Task: estimate the r2SCAN+rVV10 with HSE06 band edges result for an Al atom occupying a Zn lattice site in ZnTbCsSe₃ [Cmcm, no. 63] (defect formation energy minimized over growth conditions) (remark: further charges may be stable).
Answer: defect formation energy E^f for a mid-gap Fermi level -0.03 eV

Task: estimate the r2SCAN+SOC result for ScAgSn [P-62m] (remark: The undoped crystal's own electrons and holes change the coefficient by 10 μV/K or more up to 10²¹ per cm³ at 300 K, up to 10²¹ at 600 K and up to 10²¹ at 900 K, and the second set's often at heavier doping and lower temperature too. Those values, of which some even have their sign reversed, hang on the overlap, and on giving electrons and holes the same relaxation time. r2SCAN can close a real gap. HSE06 gives these bands no gap).
Answer: undoped thermopower S at room temperature with relaxation time inversely proportional to the DOS -9 μV K⁻¹, undoped thermopower S at 600 K with relaxation time inversely proportional to the DOS -5 μV K⁻¹ and undoped thermopower S at 900 K with relaxation time inversely proportional to the DOS 8 μV K⁻¹

Task: estimate the r2SCAN result for TlBe₂BO₃F₂ [R32, no. 155].
Answer: powder SHG coefficient 0.51 pm/V, d_max for E(2ω) ∥ E(ω) 0.74 pm/V and Miller coefficient 0.110 pm/V

Task: estimate the HSE06+SOC result for InZnAsSe [R3m, no. 160].
Answer: ratio of a-axis electrical conductivity to relaxation time at 600 K without doping 0.00043 ×10¹⁸ per Ω m s, ratio of a-axis electrical conductivity to relaxation time at 900 K without doping 0.015 ×10¹⁸ per Ω m s, intrinsic electrical conductivity in the c direction divided by the relaxation time at 600 K 0.00030 ×10¹⁸ per Ω m s and intrinsic electrical conductivity in the c direction divided by the relaxation time at 900 K 0.011 ×10¹⁸ per Ω m s

Q: What does MS-B86bl give for TaMoRh8 [Cmmm]?
A: The D(E) averaged from about 0.2 eV below to about 0.2 eV above EF is 1.010 states/eV per atom.

Q: What does r2SCAN give for MgNiRuIn [F-43m]?
A: The Bader partial charge averaged over Mg sites is 1.59 e, the Bader partial charge averaged over Ni sites is -0.61 e, the Bader partial charge averaged over Ru sites is -1.20 e and the Bader partial charge averaged over In sites is 0.22 e.

Q: What does r2SCAN give for SnGaHf₄C₂ [P6̄m2, no. 187]?
A: The hyperbolic spectral bandwidth Δ(ħω) is 0.00 eV and the average interband ε₂ between 800 and 2500 nm is 27.

In the lab, VZn3 (Pm-3m) shows a volume of 14.24 Å³/atom (diffraction).
Q: What does TM give for VZn3 [Pm-3m]?
A: The V/N is 13 Å3/atom.

Task: estimate the HSE06 result for NbLa₃O₄Br₆ [P6₃/m, no. 176].
Answer: calculated smallest valence-to-conduction band separation at the same k-point 3.45 eV

Q: What does HSE06 give for Al₃NiCo₂ [C2/m, no. 12] ((001) biaxial strain, ε = -4.5%)?
A: The lowest zone-center optical phonon frequency (negative if imaginary) is 196.8 cm⁻¹.

Q: What does r2SCAN+rVV10 with HSE06 band edges give for a film of RuAl (110) on Sr-terminated orthorhombic perovskite-type SrHfO₃ (010)?
A: The n-SBH is 2.36 eV.

Q: What does r2SCAN+rVV10 give for Al₂BiSe₄ [P4/nnc, no. 126] (at 600 kelvin)?
A: The cubic force at classical thermal amplitudes (% of harmonic) is 24, the percentage share of four-phonon interactions in the scattering of heat-conducting phonons is 12 and the coherence contribution to lattice thermal conductivity in percent is 11.